First-principles data

* Ge<sub>2</sub>LaO<sub>7</sub>Sc in C2: DFT (r2SCAN) switching barrier upper bound 410 meV/atom, ideal switching field upper bound 136 MV/cm, non-polar reference's energy above the crystal 410 meV/atom
* Cs<sub>2</sub>I<sub>5</sub>Li<sub>2</sub>Na in C2/m: r²SCAN+rVV10 electron mass (along b) 0.32 m_e, electron mass (along a) 0.34 m_e, electron mass (normal to the ab plane) 0.37 m_e
* Ba<sub>3</sub>Ga<sub>2</sub> in Cmmm: DFT (r2SCAN) bulk modulus 18 GPa
* C15 ScAl2 in Fd-3m: AM05 formation energy -0.49 eV per atom [experimental value: formation enthalpy -141.6 kJ/mol (reaction calorimetry)]
* TiCo2AsP in P3m1, 1 + 1 superlattice: DFT (r2SCAN) volume 13.7 Å³ per atom
* β-Al0.25In0.25Ga1.5O3/β-Al0.25Ga1.75O3 on β-Al0.25In0.25Ga1.5O3(010): a dielectric-dependent hybrid+SOC electron barrier from the first layer into the second 0.208 eV, theoretical first layer's gap 4.94 eV, theoretical second layer's gap 5.12 eV
* US2Br2 in C2/m: r²SCAN+rVV10 electron mass within layers 19 m_e, electron density of states mass 11 m_e, effective density of conduction states at 300 K 9.5e+20 per cm³, distance to the next conduction band of its spin 0.00 eV, hole density of states mass 24 m_e, effective density of valence states at 300 K 3e+21 per cm³
* anatase O<sub>2</sub>Ti in I4<sub>1</sub>/amd: optB88-vdW hole mass (harmonic mean over directions) 1.466 m_e [experimental value: hole mass 0.8 m_e (anatase)]
* HfTiO4 in P1: DFT (r2SCAN) nearest neighbours (Ti–O) 1.85 Å, nearest neighbours (Hf–O) 2.01 Å
* BaCrF<sub>8</sub>Sn<sub>2</sub> in P-1: r²SCAN+U+rVV10 bulk modulus 41 GPa
* Se-Sb-Ge-S glass (25 at.% Sb, 10 at.% Ge and 10 at.% S, balance Se): r²SCAN+rVV10 (remark: a learned potential made the glass) density 4.67 g/cm³
* MnO<sub>8</sub>Sn<sub>2</sub>Ta in Imm2: HSE12 net magnetic moment 0.33 μB per atom
* BiF<sub>4</sub>K in I4<sub>1</sub>/amd: SevenNet-l3i5 (machine-learned potential) volume 16.7 Å³ per atom
* GaMnS<sub>7</sub>Y<sub>3</sub> in P6<sub>3</sub>: DFT (r2SCAN) energy above hull 12 meV/atom, cohesive energy 5.11 eV/atom, density 4.09 g/cm³
* Ni<sub>7</sub>Ti in Fm-3m, Hf<sub>Ti</sub> center, site fraction 1/4: DFT (r2SCAN) density of states within about 0.4 eV of the Fermi level 0.945 states/eV per atom, spin polarisation near the Fermi level -64.69 %, net spin moment of the cell 12.26 μB, largest spin moment on one atom 0.983 μB
* AlAsSZn in R3m, +3% equibiaxial strain in (10-10): PET-MAD-S 1.6 (machine-learned potential) volume 22.2 Å³ per atom
* PdSbO4 in P2/c: r²SCAN shifted to the HSE06 gap theoretical onset above band gap 0.09 eV, onset of direct absorption at 10 per μm 1.55 eV, direct absorption at 589 nm 29 per μm, efficiency of an ideal solar cell 0.5 μm thick by direct absorption 29.8 %
* AgO<sub>5</sub>PaSi in C2/c: DFT (r2SCAN) electron density of states mass 23 m_e, effective density of conduction states at 300 K 2.7e+21 per cm³, distance to the next conduction band 0.00 eV, hole mass 6.0 m_e, hole density of states mass 10 m_e, effective density of valence states at 300 K 8.5e+20 per cm³
* AgBa<sub>4</sub>O<sub>12</sub>Sn<sub>3</sub> in Im-3m: DFT (r2SCAN) net magnetic moment 0.00 μB per atom
* AgCaF<sub>6</sub> in P-1: DFT (r2SCAN) Curie Weiss temperature -113 K
* As<sub>2</sub>Ca<sub>2</sub>Zn in Ibam: DFT (r2SCAN) elastic constant (C11) 74.1 GPa, elastic constant (C12) 50.5 GPa, elastic constant (C13) 41.6 GPa, elastic constant (C22) 95.4 GPa, elastic constant (C23) 31.2 GPa, elastic constant (C33) 88.9 GPa
* AuCuGaMn in F-43m: DFT (r2SCAN) log moment slope with log volume 0.40, hydrostatic bulk modulus 125 GPa
* Ir(111)/BaF<sub>2</sub>(110) (fluorite structure) interface: r²SCAN+rVV10 spacing 2.18 Å
* B<sub>4</sub>Mn in P2<sub>1</sub>/c: vdW-DF-cx lattice constant a 5.420 Å, lattice constant b 5.352 Å, lattice constant c 5.455 Å, cell angle β 114.76 degrees [experimental value: a = 5.896, b = 5.367, c = 5.503 Å (monoclinic, P2_1/c setting, powder XRD, on the paper's own axes)]
* AlAu<sub>3</sub>Y<sub>2</sub> in Fmmm: DFT (r2SCAN) reflectance (450 nm) 39 %, reflectance (550 nm) 55 %, reflectance (633 nm) 59 %, reflectance (650 nm) 59 %
* BiO<sub>6</sub>ScSr<sub>2</sub> in P2<sub>1</sub>/c, Sn<sub>Bi</sub> center: r²SCAN with HSE06 band edges emission width at 300 K (electron capture at charge 0) 0.60 eV
* Ba<sub>2</sub>N<sub>4</sub>TiZr in P4mm: DFT (r2SCAN) largest Pockels coefficient 3.35 pm/V, largest n3r 63.1 pm/V, largest n3r over the permittivity along the field 2.42 pm/V
* CuFeNiPt in I-4m2: DFT (r2SCAN) formation energy -0.21 eV per atom
* CuGa<sub>2</sub>Ni<sub>3</sub>Zr<sub>2</sub> in P3m1: r²SCAN+rVV10 theoretical band gap 0.00 eV
* AgMgTe<sub>3</sub>Y in P2<sub>1</sub>/m: r²SCAN+rVV10 quadrupole coupling size (Mg) 2.11 MHz, highest NQR line (Mg) 0.624 MHz
* SrNbNiAs2 in I-4m2: DFT (r2SCAN) field gradient Vzz (As) 10.3 ×10²¹ V/m², field gradient's asymmetry (As) 0.60, quadrupole coupling size (As) 77.7 MHz, highest NQR line (As) 41.1 MHz
* Ba3CaNi in Pm-3m: DFT (r2SCAN) states at the Fermi level per eV per atom of its element (Ba 5d) 0.65, states at the Fermi level per eV per atom of its element (Ca 3d) 0.52, states at the Fermi level per eV per atom of its element (Ni 3d) 0.12